Simulation summary

compound, symmetry, case, method, remark, result, expt.
Sr3Ga2P4, #15, "missing phosphorus atom, 8f site at (0.16, 0.08, 0.58)", r2SCAN with HSE06 band edges, further charges may be stable, emission width at 300 K (hole capture at charge 0) 0.34 eV, -
atacamite copper oxychloride, -, -, r2SCAN+U, -, energy above hull 0.0 meV/atom; density 3.76 g/cm³, "density = 3.76 g/cm³ (atacamite, specific gravity)"
ordered Mg2Ge0.5Si0.5, #166, -, r2SCAN shifted to the HSE06 gap, -, refractive index at 589 nm (across c) 4.58; refractive index at 589 nm (along c) 4.59, -
Ga5AlAs2Sb4, #156, in the unit cell of Ga5AlP2Sb4, r2SCAN, -, lowest optical phonon at the zone centre (negative if imaginary) 32.36 cm⁻¹, -
Co4PdSe8, #216, -, r2SCAN, -, elastic constant (C11) 93.1 GPa; elastic constant (C12) 65.9 GPa; elastic constant (C44) 32.6 GPa, -
hexagonal barium titanate, -, -, HSE06, -, computed least direct gap 3.36 eV; computed band gap with spin-orbit coupling 3.36 eV; density 5.92 g/cm³; energy above competing phases 5 meV/atom, "density = 5.806 g/cm³ (hexagonal); BaTiO3 (P4mm): smallest direct gap = 3.05 eV (298 K, optical absorption), band gap = 3.2 eV (undoped)"
Ga9NAs8, #157, -, HSE06, -, computed smallest direct gap 0.405 eV, -
ZrIr4Ga3, P4/mmm, -, r2SCAN, -, resistivity times mean free path along worst axis 21.3 ×10⁻¹⁶ Ω m², -
MnRuPdAl, #216, -, PET-OMat-S (machine-learned potential), not the ground state, longitudinal speed of sound in a polycrystal 5.805 km/s; transverse speed of sound in a polycrystal 3.149 km/s; elastic Debye temperature 434.2 K, -
ScPd5Zn4, #123, -, r2SCAN, -, absorption of a small sphere in water (400 to 700 nm) 27 μm²/μm³; absorption of a small sphere in water (700 to 1350 nm) 4.9 μm²/μm³, -
KAgHfTe2Se, #11, "substitutional fluorine impurity at the selenium site, growth conditions giving the lowest defect formation energy", r2SCAN+rVV10 with HSE06 band edges, -, formation energy with Fermi level at valence band top (charge +1) 1.16 eV; formation energy with Fermi level at valence band top (charge 0) 1.74 eV, -
ordered Zr0.25Ti0.75, #59, -, r2SCAN, -, absorption of a small sphere in water (400 to 700 nm) 12 μm²/μm³; absorption of a small sphere in water (700 to 1350 nm) 3.7 μm²/μm³, -
Mg2Ge2P3As, #5, -, HSE06, -, formation energy -0.37 eV/atom, -
HgGaCl4, #2, "+2.4% [100] uniaxial strain, lateral dimensions fixed", DD-PBE0, -, computed band gap 5.12 eV, -
lanthanum hafnate, #4, -, r2SCAN, -, highest polar longitudinal frequency 782 cm-1, -
gallium trichloride, #12, -, HSE06, -, formation energy -1.23 eV/atom, "formation enthalpy = -525 kJ/mol, or -1.36 eV/atom (298 K, thermochemical tables)"
Mn2Au2O5, #10, -, r2SCAN+U, -, density 8.97 g/cm³; energy above competing phases 37 meV/atom; states at Fermi level 0.21 per eV per atom, -
Pmmn CuTe(001) on P63/mmc Co(10-10), -, -, r2SCAN+rVV10, -, work of separation 1.48 J/m²; shortest distance across 2.60 Å; contact potential 0.00 eV, -
ZnIn2GeO6, R3, -, r2SCAN, signs depend on the cell's orientation, piezoelectric stress coefficient (e11) -0.28 C/m²; piezoelectric stress coefficient (e14) 0.19 C/m²; piezoelectric stress coefficient (e15) -0.55 C/m²; piezoelectric stress coefficient (e22) -0.13 C/m²; piezoelectric stress coefficient (e31) -1.76 C/m²; piezoelectric stress coefficient (e33) -2.79 C/m², -
AlBP2, #115, (001) plane strained biaxially by -0.5%, r2SCAN, -, computed band gap 0.88 eV, -
rhombohedral Lu6UO12, -, -, r2SCAN, -, lattice thermal conductivity along a at 300 K by the Boltzmann equation in r2SCAN 4.74 W/(m K); lattice thermal conductivity along b at 300 K by the Boltzmann equation in r2SCAN 4.74 W/(m K); lattice thermal conductivity along c at 300 K by the Boltzmann equation in r2SCAN 6.28 W/(m K); free path beyond which half of the heat is carried at 300 K by the Boltzmann equation in r2SCAN 82.8 nm; mean lattice thermal conductivity with one isotope of each element at 300 K by the Boltzmann equation in r2SCAN 5.25 W/(m K); share of the heat-carrying phonons' scattering that is by four-phonon collisions at 300 K by the Boltzmann equation in r2SCAN 15.4 %, -
Li2GeTeO6, #146, -, r2SCAN, -, volume 10.4 Å³/atom, -
Ta6CrRu, #139, -, r2SCAN, -, elastic constant (C11) 349 GPa; elastic constant (C12) 184 GPa; elastic constant (C13) 164 GPa; elastic constant (C33) 318 GPa; elastic constant (C44) 94.8 GPa; elastic constant (C66) 95.4 GPa, -
Cs3U2NpSe6, #12, -, r2SCAN+rVV10, -, computed whole band gap of the insulating spin 2.76 eV, -
RbPb2NpBr8, #10, -, r2SCAN+rVV10, -, electron density of states mass 5.7 m_e; effective density of conduction states at 300 K 3.4e+20 per cm³; distance to the next conduction band of its spin 0.02 eV; distance to the conduction bottom of the other spin 0.11 eV; hole mass 13 m_e; hole density of states mass 9.9 m_e, -
NbRhNi4, #216, "neutral rhodium antisite on the niobium site, supercell of 24 atoms", r2SCAN, doubtful: two programs disagree under PBEsol, net spin moment of the cell 9.917 μB, -
trirutile-type Al2TeO6, -, T/K = 600, r2SCAN, -, median free path (heat carriers) 29 nm; median speed (heat carriers) 4.4 km/s; median lifetime (heat carriers) 5.3 ps, -
Na2NpTi2S6, #12, -, HSE06, -, computed band gap 1.34 eV, -
MgCoMn3O8, #12, -, r2SCAN+U, -, magnetisation 0.83 T, -
Zr3TiTa16N24, P312, (11-20) surface, r2SCAN, -, work function 3.75 eV, -
Nb5Si3B, P63/mcm, -, r2SCAN, -, elongation of the equilibrium shape 1; flatness of the equilibrium shape 1.02; share of the equilibrium shape on its main form of face 29.2 %; mean surface energy of the equilibrium shape 2.44 J/m²; formation energy of a 5 nm particle -0.473 eV per atom; sphericity of the equilibrium shape 0.97, -
K2Mn3(AsO4)3, #15, -, HSE06, -, computed band gap 0.00 eV, -